{"compound": "PuAuAs2", "space_group": "P4/nmm, #129", "method": "DFT-r2SCAN", "hull distance [meV/atom]": 0.0, "cohesive energy of the solid [eV per atom]": 3.84, "N(EF) [per eV per atom]": 0.30, "Sommerfeld constant without mass enhancement [mJ/(mol K²)]": 2.88, "D_calc [g/cm^3]": 11.93, "ΔHf (incl. SOC) [eV per atom]": -0.736}
{"compound": "Ba3TaTi2O9", "space_group": "P-3m1, #164", "method": "PBEsol+DMFT", "Sommerfeld coefficient [mJ/(mol K²)]": 14.06}
{"compound": "NbAu", "space_group": "P21/m", "method": "PBEsol+DMFT", "Sommerfeld coefficient [mJ/(mol K²)]": 4.914}
{"compound": "ZnAlB", "space_group": "P-3m1, #164", "method": "DFT-r2SCAN", "hull distance [meV/atom]": 50, "cohesive energy of the solid [eV per atom]": 3.73, "N(EF) [per eV per atom]": 0.19, "Sommerfeld constant without mass enhancement [mJ/(mol K²)]": 1.38, "D_calc [g/cm^3]": 4.75}
{"compound": "NaFe4Sb12", "space_group": "P2/m", "method": "r2SCAN+DMFT at 600 K with a fixed double counting", "DMFT magnetic-ion character of the band-edge states (lesser of the two edge values, 0 if there is no gap or a broad band defines it) [%]": 0.00, "electronic heat capacity coefficient by DMFT [mJ/(mol K²)]": 54, "experimental value": "NaFe4Sb12 (Im-3): Sommerfeld coefficient 145 mJ/(mol K²) (below 14 K, from the heat capacity, on a polycrystal)"}
{"compound": "Li8Hg2In", "space_group": "R-3m", "method": "DFT-r2SCAN", "hull distance [meV/atom]": 13, "cohesive energy of the solid [eV per atom]": 1.74, "N(EF) [per eV per atom]": 0.36, "Sommerfeld constant without mass enhancement [mJ/(mol K²)]": 9.5, "D_calc [g/cm^3]": 4.86, "ΔHf (incl. SOC) [eV per atom]": -0.315}
{"compound": "CaSe2", "space_group": "I4/mcm, #140", "method": "DFT-r2SCAN", "constant-volume heat capacity (Cv, 50 K) [J/(mol K)]": 27.0, "constant-volume heat capacity (Cv, 100 K) [J/(mol K)]": 52.8, "constant-volume heat capacity (Cv, 200 K) [J/(mol K)]": 67.8, "constant-volume heat capacity (Cv, 298 K) [J/(mol K)]": 71.4, "constant-volume heat capacity (Cv, 600 K) [J/(mol K)]": 74.1, "constant-volume heat capacity (Cv, 1000 K) [J/(mol K)]": 74.4}
{"compound": "YNiGa2Al2", "space_group": "Cmcm", "method": "DFT-r2SCAN", "hull distance [meV/atom]": 50, "cohesive energy of the solid [eV per atom]": 4.21, "N(EF) [per eV per atom]": 0.31, "Sommerfeld constant without mass enhancement [mJ/(mol K²)]": 4.38, "D_calc [g/cm^3]": 5.56}
{"compound": "AgAuGa2O4", "space_group": "P-6m2", "method": "DFT-r2SCAN", "phonon contribution to the entropy (T = 50 K) [J/(mol K)]": 16.8, "phonon contribution to the entropy (T = 100 K) [J/(mol K)]": 52.8, "phonon contribution to the entropy (T = 200 K) [J/(mol K)]": 121.6, "phonon contribution to the entropy (T = 298 K) [J/(mol K)]": 179.2, "phonon contribution to the entropy (T = 600 K) [J/(mol K)]": 301.6, "phonon contribution to the entropy (T = 1000 K) [J/(mol K)]": 399.2}
{"compound": "KNaB2Te2O10", "space_group": "Pna2_1, #33", "method": "r2SCAN, harmonic, at constant volume", "CV(298 K) from r2SCAN harmonic phonons [J/(mol K)]": 264}
{"compound": "Zr3Ag", "space_group": "Imm2, #44", "method": "DFT-r2SCAN", "hull distance [meV/atom]": 89, "cohesive energy of the solid [eV per atom]": 4.97, "N(EF) [per eV per atom]": 1.04, "Sommerfeld constant without mass enhancement [mJ/(mol K²)]": 9.80, "D_calc [g/cm^3]": 7.32}
{"compound": "SrGe2B2O8", "space_group": "Pnma, #62", "method": "DFT-r2SCAN", "constant-volume heat capacity (Cv, 50 K) [J/(mol K)]": 30, "constant-volume heat capacity (Cv, 100 K) [J/(mol K)]": 81, "constant-volume heat capacity (Cv, 200 K) [J/(mol K)]": 152, "constant-volume heat capacity (Cv, 298 K) [J/(mol K)]": 203, "constant-volume heat capacity (Cv, 600 K) [J/(mol K)]": 278, "constant-volume heat capacity (Cv, 1000 K) [J/(mol K)]": 306}